| Formula | Symmetry | System | Functional | Remark | Result | expt. |
|---|---|---|---|---|---|---|
| monoclinic SnCdAg₂Se₃S | Cm, No. 8 | Sr atom occupying an Ag lattice site | HSE | - | (+/0) level relative to the valence band maximum 0.81 eV; donor ionization energy (+/0) 0.01 eV | - |
| B20 chromium monogermanide | P2₁3, No. 198 | - | LDA | - | density of states N(E) averaged over approximately E_F ± 0.2 eV 1.167 states/eV per atom; maximum site-projected spin moment 0.000 μ_B | - |
| tetragonal Al₂Se₅ | I4/m, No. 87 | - | PET-OMAD-S (machine-learned potential) | - | formation energy -0.56 eV/atom | - |
| rhombohedral bismuth telluride iodide | R3̄m, No. 166 | temperature: 300 | r²SCAN+rVV10 | - | lattice thermal conductivity along [001] at room temperature obtained by solving the BTE with r2SCAN force constants 0.61 W/m-K | BiTeI (P3m1): thermal conductivity 1 W/(m K) (polycrystal, 300 K, less the electrons' part, laser flash with Dulong-Petit heat capacity) |
| KMnHfS3 | Cmcm | - | HSE | - | calculated spin-resolved band gap (one channel) 2.07 eV | - |
| monoclinic Ti₆Sr₂O₁₁N₂ | Cm, No. 8 | - | r²SCAN | - | E_above_hull 38 meV per atom; cohesive energy E_c 6.53 eV/atom; density ρ 4.25 g/cm³ | - |
| tetragonal HgMgSiGeP₄ | I4̄, No. 82 | - | HSE | - | calculated electronic band gap 2.11 eV | - |
| Ra2MoF8 | C2/m | - | HSE | - | largest sphere-integrated Mo moment magnitude 1.08 μ_B | - |
| rhombohedral Sb₈Te₉ | R3̄m, No. 166 | isolated Sc solute atom | r²SCAN+rVV10 | it replaces Sb; with a chemical potential of -0.02 eV for the replaced atom | solution energy relative to the elemental solute -3.17 eV | - |
| orthorhombic AlPtY | Pnma, No. 62 | (001) surface plane, terminated by Y over Pt | r²SCAN | - | shift of the outer Y atoms toward the vacuum, relative to the slab midplane -0.06 Å | - |
| PdPtAl3 | P3m1 | - | r²SCAN | - | G-modulus 80.0 GPa; Young's modulus (Y) 205 GPa; lateral contraction ratio ν 0.28; density ρ 7.98 g/cm³; bulk modulus 154 GPa; elastic anisotropy (universal index) 0.10 | - |
| trigonal Hf₅Mg₃B₈ | P3̄m1, No. 164 | - | r²SCAN | - | formation energy -0.79 eV/atom | - |
| tetragonal Sn₂PtFeNb₂ | I4̄2d, No. 122 | neutral Nb monovacancy, 24-atom cell, from the pure elements | GGA-PBEsol | doubtful | defect formation enthalpy ΔH_f 3.39 eV | - |
| monoclinic PtPbI₆ | C2/m, No. 12 | - | r²SCAN+rVV10 | - | centre of gravity of the occupied I 5p states with respect to the top of the valence band -1.89 eV | - |
| SrNi10P6 | Pnma | - | r²SCAN | - | absorptive part of the interband relative permittivity at 0.5 eV 74; absorptive part of the interband relative permittivity at 0.75 eV 54; absorptive part of the interband relative permittivity at 1 eV 41; absorptive part of the interband relative permittivity at 1.25 eV 32; absorptive part of the interband relative permittivity at 1.5 eV 29; absorptive part of the interband relative permittivity at 2 eV 17 | - |
| Sc2HfRh5B2 | P4/mbm | - | r²SCAN | - | formation energy -0.94 eV/atom | - |
| Ni2Pd3O8 | C2/m | - | r²SCAN+U | - | calculated minimum vertical gap between the valence and conduction bands 1.34 eV | - |
| triclinic PuCsBr₅ | P1̄, No. 2 | - | r²SCAN+rVV10 | - | VBM offset between the two spin channels 0.25 eV; conduction band edge splitting ΔE_c between spin channels 1.14 eV | - |
| Sr4FeSbO8 | Cmmm | (110) surface, ending in half a plane of Fe over Sr, from the bulk band edges | HSE | - | surface ionization energy 4.39 eV | - |
| monoclinic Au₃Ag₂Pt₂ | C2/m, No. 12 | - | r²SCAN | - | bulk modulus 160 GPa | - |
| monoclinic Ga₃In₂Mg | C2/c, No. 15 | - | r²SCAN | - | cell volume per atom 21.2 Å^3/atom | - |
| LaAlBi2 | P6/mmm | - | r²SCAN+rVV10 | - | real part ε_1 of the complex permittivity for 633 nm light -1.3; Im(ε) at 633 nm 19 | - |
| theta-Al2O3 | C2/m | N on O's site, site 4i at 0.5 0 0.76 | HSE | - | ZPL energy for hole capture by the -1 charge state 3.30 eV; E_rel (h⁺ capture at q = -1) 1.28 eV; ⟨ħω⟩ (h⁺ capture, initial q = -1) 86 meV; lower-bound Huang-Rhys factor for capture of a hole by the defect with charge -1 15.0; classical barrier for nonradiative hole capture in charge state -1 0.80 eV; luminescence peak if a centre of charge -1 captures a hole radiatively 2.02 eV | - |
| monoclinic Cu₂Pd₈Ge | C2/m, No. 12 | - | r²SCAN | - | ω_p 3.51 eV; root-mean-square Fermi velocity 3.06 ×10⁵ m/s; λ × ρ_0 15.8 ×10⁻¹⁶ Ω m²; minimum plasma energy ħω_p 2.99 eV; max. plasma freq. 4.14 eV; resistivity–mean free path product along the best axis 12.8 ×10⁻¹⁶ Ω m² | - |